DFT (r2SCAN) gives Ti2Au3Zn3 (space group R3m) a bare Drude plasma energy of 3.37 eV, a minimum principal-axis bare plasma energy ħω_p,min of 3.14 eV, an energy of the lowest-lying plasmon of 12.77 eV, a solar absorptance of an opaque sample of 47 %, a visible light transmittance of a 10 nm film of 36 % and a spectral width of the indefinite-permittivity range of 0.00 eV. DFT (r2SCAN) gives Pd12CuAl3 (space group P4/mmm) a Re εr at 633 nm wavelength of -8.6 and an imaginary part of the dielectric function at 633 nm of 23. r2SCAN+rVV10 shifted to the HSE06 gap predicts that K3Ba2US6 (space group C2/m) has a static index of refraction (electronic only) of 2.05, an ion-clamped dielectric constant of 4.20, a refractive index at 589 nm of 2.14, a long-wavelength birefringence of 0.070, a birefringence (λ = 589 nm) of 0.084 and a constringence of 14. DFT (r2SCAN) predicts that substitutional C on the N site (CN) in wurtzite aluminium nitride (space group P6_3mc) has a metastable (2+/3+) defect level above the top of the valence band of -0.67 eV. r2SCAN+rVV10 gives 119Sn Mössbauer spectroscopy of Tl2USnTe4 (space group P2/m) a Sn IS vs. CaSnO3 or SnO2 of 3.61 mm/s, a quadrupolar splitting for Sn of -0.24 mm/s, a tin electric field gradient (Vzz) of 2.79 ×10²¹ V/m² and a ηQ(Sn) of 0.51. DFT (r2SCAN) gives migration of the Cr interstitial in polar orthorhombic hafnium dioxide (space group Pca2_1) (triply positive, unpaired electrons: 3) a migration energy along [0 0 1] of 3.29 eV, an Em in the (0 1 0) plane (upper bound) of 3.76 eV and a 3D migration energy Em (upper bound) of 3.98 eV. DFT-PBEsol predicts that Rb2NbI6 (space group Fm-3m) has a DOS within ~0.2 eV of EF of 0.910 states/eV per atom, a Hill shear modulus of 6.13 GPa, an aggregate Young's modulus Y (VRH) of 15.94 GPa, an elastic modulus C11 of 18.22 GPa, an elastic modulus C12 of 10.71 GPa and an elastic modulus C44 of 8.52 GPa. hybrid DFT (HSE06) gives Hf on Lu's site in Fr3Lu(PO4)2 (space group P-3m1) (remark: further charges may be stable) a (0/+) defect level above the top of the valence band of 5.42 eV and a (0/+) defect level below the bottom of the conduction band of 0.66 eV. In the lab, SrY2O4 (Pnma) shows a volume of 14.58 Å³/atom (diffraction). DFT (r2SCAN) predicts that strontium yttrate (space group Pnma) has a mean atomic volume of 14.6 Å³ per atom. PBEsol+SOC gives FeCo2AlC (space group P4/mmm) a DOS within ~0.4 eV of EF of 0.906 states/eV per atom, a maximum atom-resolved spin moment of 0.449 μB and a highest atom-resolved orbital moment mL in absolute value of 0.036 μB. DFT (r2SCAN) gives Sc3RhZn3Ge2 (space group P-62m) a mean atomic volume of 17.1 Å³ per atom. DFT (r2SCAN) gives GdOs2GeSi (space group I4mm) a density of electronic states at εF of 0.55 per eV per atom.